DFT (r2SCAN) gives NbCo6Al5 in Cmmm a plasma frequency of 3.72 eV, a rms Fermi velocity of 4.31 ×10⁵ m/s, a resistivity times mean free path of 16.9 ×10⁻¹⁶ Ω m², a lowest plasma frequency of 1.53 eV, a highest plasma frequency of 4.55 eV and a resistivity times mean free path along best axis of 11.8 ×10⁻¹⁶ Ω m².

r2SCAN0 gives Mg3BN3 in P4/mmm (under biaxial strain of +1.5% in the (001) plane) a volume of 11 Å³/atom. Experiment gives unstrained Mg3BN3 (P63/mmc) a volume of 12.46 Å³/atom (diffraction).

DFT (r2SCAN) predicts that intermetallic Y2Zn3Ga2 in C2/m has a unscreened plasma energy of free electrons of 4.51 eV, a least unscreened plasma energy over polarisations of 3.97 eV, a lowest plasmon of 13.69 eV, a plasmonic quality −ε1/ε2 at 633 nm of 0.04, a sunlight absorbed by an opaque piece of 43 % and a daylight through a 10 nm film of 25 %.

DFT (PBEsol) gives CaFe4Al8 in I4/mmm an electron phonon coupling lambda (carriers by spin, minority) of 0.58 and a transport electron phonon coupling (carriers by spin, minority) of 0.53.